How well do first-principles methods describe alpha-Zn2SiO4?

Heat capacity at 300 K
- calculated, first-order quasi-harmonic phonons in HSE06 (with r²SCAN's k-mesh correction): 123.2 J/(K mol Zn2SiO4)
- calculated, r²SCAN, quasi-harmonic to first order, at constant pressure, with the electrons' part, if any: 123.2 J/(K mol Zn2SiO4)
- calculated, r2SCAN meta-GGA: 123.2 J/(K mol Zn2SiO4)
- lab: 123.3 J/(mol K) (heat capacity, willemite, 298 K)
- lab: 123.34 J/(mol K) (heat capacity, willemite, 298 K)

Lattice constant a
- calculated, HSE06 hybrid DFT: 13.99 Å
- calculated, revPBE+D3: 14.04 Å
- calculated, vdW-DF3-opt2: 14.01 Å
- calculated, DFT (PBEsol): 13.96 Å
- calculated, SCAN: 13.92 Å
- calculated, B3LYP: 14.08 Å
- calculated, BEEF-vdW: 14.15 Å
- calculated, r²SCAN+D3: 13.9 Å
- calculated, r2SCAN meta-GGA: 13.94 Å
- calculated, rev-vdW-DF2: 14.03 Å
- calculated, revTPSS: 14.05 Å
- calculated, PBE0: 13.98 Å
- calculated, HSEsol: 13.87 Å
- calculated, DFT (PBE): 14.12 Å
- lab: 13.96 Å (S1_3 type)
- lab: 13.92 Å (R-3)
- lab: 13.94 Å (willemite (phenacite type), 298 K, X-ray diffraction)
- lab: 13.938 Å (willemite)

Debye temperature
- calculated, r2SCAN meta-GGA: 421 K
- lab: 815 K (willemite, 298 K, calorimetric, effective value from room-temperature heat capacity)

Volume
- calculated, r²SCAN+D3: 12.31 Å³/atom
- calculated, r2SCAN meta-GGA: 12.41 Å³/atom
- calculated, DFT (PBEsol): 12.43 Å³/atom
- calculated, DFT (PBE): 12.89 Å³/atom
- calculated, PET-MAD (a learned potential that was trained on r²SCAN), at its own relaxed structure and not DFT's: 12.41 Å³/atom
- calculated, r²SCAN+D4: 12.32 Å³/atom
- calculated, SCAN: 12.35 Å³/atom
- calculated, rVV10: 12.92 Å³/atom
- calculated, revPBE+D3: 12.69 Å³/atom
- calculated, PBE0: 12.51 Å³/atom
- calculated, MACE-MPA-0 (machine-learned potential): 13.01 Å³/atom
- calculated, HSE06 hybrid DFT: 12.53 Å³/atom
- calculated, DFT-LDA: 11.99 Å³/atom
- calculated, BLYP: 13.21 Å³/atom
- lab: 12.46 Å³/atom (diffraction)
- lab: 12.52 Å³/atom (diffraction)

Grüneisen parameter at 300 K
- calculated, first-order quasi-harmonic phonons in HSE06 (with r²SCAN's k-mesh correction): 0.22
- calculated, r2SCAN meta-GGA: 0.1
- calculated, r²SCAN, quasi-harmonic to first order: 0.09
- lab: 0.52 (willemite, high-temperature limit, thermal expansion)